Sn₂Pt₂ZrHf [Pm] by HSE06 -> computed direct gap Eg^dir 1.25 eV, computed band gap with SOC 1.14 eV, computed minimum direct band gap with spin-orbit coupling 1.15 eV
Tl2Te3 [Cc] by r2SCANh -> computed direct gap Eg^dir 1.37 eV; vs expt.: Tl2Te3 (C2/c): band gap 0.7 eV
lithium nickel vanadate [P4₃22] by HSE06 -> computed direct gap Eg^dir 4.25 eV, crystallographic density Dx 4.37 g/cc, E_hull (compound itself excluded from the hull) 5 meV atom⁻¹; vs expt.: LiNiVO4 (spinel, Fd-3m): density 4.328 g/cm³ (X-ray density)
Al₂FeBr₈ [C2/m] by HSE06 -> computed direct gap Eg^dir 4.00 eV
PaScBa₂S₆ [P2₁/c] by HSE06 -> computed direct gap Eg^dir 3.04 eV, computed band gap with SOC 2.77 eV, computed minimum direct band gap with spin-orbit coupling 2.94 eV
Li₂BaMgP₂O₈ [P3̄] by HSE06 -> computed direct gap Eg^dir 7.97 eV, computed band gap with SOC 7.88 eV
C₉H₁₀BrNO₄S [P1̄] by HSE06 -> computed direct gap Eg^dir 4.81 eV, computed band gap with SOC 4.73 eV
Y2OS2 [P21/c] by GW (G0W0 from r2SCAN) -> computed direct gap Eg^dir 4.21 eV, QP renormalization factor Z_VBM 0.78, Z factor at the conduction band edge 0.81, computed band gap with SOC 4.09 eV, computed minimum direct band gap with spin-orbit coupling 4.20 eV
Cs3ZnI5 [Pnma] by HSE06 -> computed direct gap Eg^dir 4.27 eV, computed band gap with SOC 3.99 eV, computed minimum direct band gap with spin-orbit coupling 3.99 eV; vs expt.: optical gap 4.33 eV (zero-dimensional halide with isolated ZnI4 tetrahedra, diffuse reflectance)
CdHgTe₂ [I4̄2d] by HSE06 -> computed direct gap Eg^dir 0.70 eV
In₂BeO₄ [Pnma] by HSE06 -> computed direct gap Eg^dir 3.57 eV, computed band gap with SOC 3.57 eV
PuScRb₂S₄ [P2/m] by HSE06 -> computed direct gap Eg^dir 2.24 eV